Q: What does r2SCAN give for hexagonal Ta2V3B4 (P-6m2)?
A: The mean atomic volume is 10.5 Å^3/atom.

Experimentally, unstrained YIn3 (Pm-3m) has a volume of 24.33 Å³/atom (diffraction).
Task: estimate the PBEsol result for AuCu3-type YIn3 (Pm-3m) (-0.5% biaxial strain in the (001) plane).
Answer: mean atomic volume 23.6 Å^3/atom

In the lab, unstrained InP (F-43m) shows a volume of 25.41 Å³/atom (diffraction).
Task: estimate the GFN1-xTB (tight binding) result for InP (-1.5% (001) biaxial strain).
Answer: mean atomic volume 26.3 Å^3/atom

Q: What does r²SCAN+rVV10 give for CaTcSi (P4/nmm)?
A: The mean atomic volume is 20.3 Å^3/atom.

Q: What does r2SCAN give for BeThB2O6 (P21/c) (no spin)?
A: The mean atomic volume is 9.6 Å^3/atom.

Q: What does PBEsol+D3 give for tetragonal Al3SbAs2 (I-4m2)?
A: The mean atomic volume is 24.9 Å^3/atom.

Task: estimate the r2SCAN result for tetragonal K2FeCuSb2 (P-4m2).
Answer: mean atomic volume 27.3 Å^3/atom

Q: What does PBEsol give for tetragonal GaAl2P2As (I-4m2)?
A: The mean atomic volume is 21.1 Å^3/atom.

As measured, NaBeSb (P63/mmc) has a volume of 23.10 Å³/atom (diffraction).
Q: What does r2SCAN give for hexagonal NaBeSb (P-6m2)?
A: The mean atomic volume is 23.8 Å^3/atom.

Q: What does r2SCAN give for tetragonal RaAcTl2 (P4/mmm)?
A: The mean atomic volume is 38.6 Å^3/atom.

Q: What does r²SCAN+rVV10 give for KSrPo3 (Cmcm) (no spin)?
A: The mean atomic volume is 42.5 Å^3/atom.

Task: estimate the r2SCAN result for cubic V4H7 (P-43m).
Answer: mean atomic volume 6.5 Å^3/atom